Simulation summary

DFT-r2SCAN gives Nb4GeC2 (Cmcm) a N_4d(EF) of Nb in states/(eV·Nb atom) of 0.57, a N_4s(EF) of Ge in states/(eV·Ge atom) of 0.010, a N_4p(EF) of Ge in states/(eV·Ge atom) of 0.090 and a N_2p(EF) of C in states/(eV·C atom) of 0.079.

HSE06 + spin-orbit coupling gives Sr3GaN3 (P63/m, No. 176) a Seebeck coefficient along a at zero doping and T = 900 K of -787 μV/K and a Sc (undoped, 900 K) of -184 μV/K.

mBJ gives α-manganous sulfate ([010], [100] shear strain component = +4.5%) a magnetic moment per atom of 0.83 μB per atom.

r2SCAN+rVV10 shifted to the HSE06 gap gives C13H11F6N4P (P21/m, No. 11) an absorption threshold for vertical transitions at α = 1 μm⁻¹ of 4.38 eV, a computed absorption onset relative to the band gap of 0.02 eV, an absorption threshold for vertical transitions at α = 10 μm⁻¹ of 4.39 eV, an α at 589 nm (direct transitions only) of 0.00 per μm and a limiting efficiency of a 0.5-micrometre-thick solar cell based on the direct absorption spectrum of 0.0 %.

DFT-r2SCAN predicts that PbAs2O6 (P-31m) (at 300 K) has a κL along a of 10 W m⁻¹ K⁻¹, a lattice thermal conductivity along the b axis of 10 W m⁻¹ K⁻¹ and a c-axis phonon thermal conductivity kph of 3.4 W m⁻¹ K⁻¹.

DFT-r2SCAN predicts that CsBaZn[B(OH)4]F4 (I-4, No. 82) has a ρ of 3.70 g cm⁻³, an E_hull (compound itself excluded from the hull) of 57 meV/atom and a cohesive energy (E_coh) of 4.43 eV/atom.

r2SCAN+U+rVV10 gives K2Mn3I8 (C2/m, No. 12) an electron occupation of the 3p subshell per potassium atom of 6.0, a normalized first moment of the occupied K 3p projected density of states about the VBM of -13.13 eV, an electron occupation of the 3d subshell per manganese atom of 5.3, a normalized first moment of the occupied Mn 3d projected density of states about the VBM of -3.80 eV, an electron occupation of the 5p subshell per iodine atom of 5.6 and a normalized first moment of the occupied I 5p projected density of states about the VBM of -1.63 eV.

DFT-r2SCAN predicts that Mg5Rh2 (Ibam) has a closest Mg–Rh contact distance of 2.66 angstrom.

r2SCAN shifted to the HSE06 gap gives Ca2HgO2Cl2 (C2/m, No. 12) a refractive index nb at 589 nm of 1.80, a n(589 nm) nearly ⊥ ab of 1.81 and a refractive index at 589 nm for light polarized at 8° to a of 1.92.

DFT-r2SCAN gives Nb4W2Ge3C3 (C2/c, No. 15) an electron occupation of the 4p subshell per germanium atom of 2.8, a germanium 4p band centre (filled states only, Fermi level at zero) of -3.62 eV, an electron occupation of the 2p subshell per carbon atom of 3.2 and a carbon 2p band centre (filled states only, Fermi level at zero) of -5.26 eV.

r2SCAN+rVV10 predicts that TlCa3I8 (R-3m, No. 166) has a luminous transmittance T_lum for a 10 nm thin film of 90 %, a spectral width of the indefinite-permittivity range of 0.08 eV and an absorptive part ε2 of the interband dielectric function averaged from 800 to 2500 nm of 0.41.

r2SCAN+rVV10 gives KInSe (Cmcm, No. 63) an atomic volume of 30.8 Å^3/atom.

PET-OMat-S (machine-learned potential) predicts that molybdenum monophosphide (MoP) (P-6m2, No. 187) ((11-20)-plane biaxial strain: +3%, cell clamped out of plane) has a strain energy of 42.42 meV/atom and an average in-plane normal stress (+ tensile, − compressive) of 14.54 GPa.

DFT-r2SCAN predicts that BaAgScS3 (Pnma, No. 62) has a C44 of 36.9 GPa, a C55 of 15.5 GPa and a C66 of 37.8 GPa.

Measurements on NiCr2O4 (I41/amd) find a bulk modulus of 183 GPa (powder, 300 K, synchrotron XRD in helium-loaded diamond-anvil cell). r2SCAN+U gives tetragonal nickel(II) chromite a compression modulus of 192 GPa.

MS2 gives a freestanding sheet of CdSnSeTe (remark: doubtful) an ionization potential of 4.79 eV.

DFT-r2SCAN predicts that CoZnAs (P4/nmm, No. 129) has a d ln M/d ln V of 2.68 and a modulus of hydrostatic compression of 120 GPa.

PBEsol+D3 gives ordered AlAs0.8Sb0.2 (I-4, No. 82) an orientationally averaged effective hole mass (harmonic average) of 0.224 mₑ.

r2SCAN+rVV10 gives niobium(IV) chloride (NbCl4) (C2/m, No. 12) a dE_g/dP of -39.2 meV/GPa, a computed hydrostatic deformation potential of the gap (dE_g/dlnV) of 0.65 eV, a computed aV (lowest direct gap) of 0.46 eV and a modulus of hydrostatic compression of 16.6 GPa.

r2SCAN+rVV10 predicts that C10H10O4S2 (P-1, No. 2) has an average partial charge on carbon by Bader partitioning of 0.27 e, an average partial charge on hydrogen by Bader partitioning of 0.21 e, an average partial charge on oxygen by Bader partitioning of -1.24 e and an average partial charge on sulfur by Bader partitioning of 0.10 e.

DFT-r2SCAN gives Ca3Ni2 (R-3, No. 148) an unscreened plasma frequency of 2.22 eV, a root-mean-square Fermi velocity of 3.17 ×10⁵ m/s, a product of resistivity and mean free path of 33.3 ×10⁻¹⁶ Ω m², a minimum unscreened plasma frequency of 1.90 eV, a maximum Drude plasma frequency of 2.75 eV and a ρ0λ along the best axis of 23.3 ×10⁻¹⁶ Ω m².

r2SCAN+rVV10 predicts that an orthorhombic Fe3Al2Si4(010)/cubic CsPbF3(100) stack (remark: this method failed a lab check: work of separation) has a work of separation of 1.51 J m-2.

DFT-r2SCAN gives ZrNbW6 (P4/mmm, No. 123) a DOS(EF) (with SOC) of 0.46 per eV per atom and a cohesion energy calculated with SO coupling of 7.16 eV/atom.

r2SCAN+rVV10 gives La5RhSe4 (I4/mmm, No. 139) a real part of the dielectric constant at a wavelength of 633 nm of 1.2 and an imaginary permittivity ε″ at 633 nm of 4.1.

r2SCANh gives PbZn31O16S16 (C2, No. 5) an enthalpy of formation of -1.25 eV/atom.

DFT-r2SCAN predicts that ordered Hg0.75Zn0.25Te (R3m, No. 160) has an atomic volume of 33.7 Å^3/atom.

DFT-r2SCAN gives the (10-10) surface of Zr3Al3C5 (P63/mmc) (ending in 2 C (out of Zr2Al2C3) over Zr2Al2C (out of Zr2Al2C3) and Zr2Al2C4) a specific surface energy of 2.94 J m-2.

r2SCAN shifted to the HSE06 gap predicts that Ca2AlTaO6 (P21/c) has an absorption threshold for vertical transitions at α = 1 μm⁻¹ of 6.03 eV, a computed absorption onset relative to the band gap of 0.15 eV, an absorption threshold for vertical transitions at α = 10 μm⁻¹ of 6.19 eV, an α at 589 nm (direct transitions only) of 0.00 per μm and a limiting efficiency of a 0.5-micrometre-thick solar cell based on the direct absorption spectrum of 0.0 %.

In experiments on C4H8N2O5 (P21/c), the volume is 9.08 Å³/atom (170 K, diffraction). r2SCAN+rVV10 gives C4H8N2O5 (P21/c, No. 14) an atomic volume of 8.4 Å^3/atom.

r2SCAN+rVV10 gives amorphous Si71Ba29 oxide (remark: a learned potential made the glass) a harmonic heat capacity at 100 K of 0.224 kJ/(kg K), a harmonic heat capacity at 150 K of 0.318 kJ/(kg K), a harmonic heat capacity at 200 K of 0.394 kJ/(kg K), a harmonic heat capacity at 250 K of 0.455 kJ/(kg K), a harmonic heat capacity at room temperature of 0.506 kJ/(kg K) and a harmonic heat capacity at 400 K of 0.583 kJ/(kg K).

DFT (LDA) predicts that a (100) slab of Pb3Sn2S3Se2 (I4mm, No. 107) (film thickness 8.4 Å) has a computed smallest valence-to-conduction band gap at the same k-point of 0.947 eV.

r2SCAN+rVV10 shifted to the HSE06 gap predicts that Sr4Bi2O (I4/mmm, No. 139) has a computed absorption onset relative to the band gap of 0.19 eV, an absorption threshold for vertical transitions at α = 10 μm⁻¹ of 2.09 eV, an α at 589 nm (direct transitions only) of 11 per μm and a limiting efficiency of a 0.5-micrometre-thick solar cell based on the direct absorption spectrum of 25.6 %.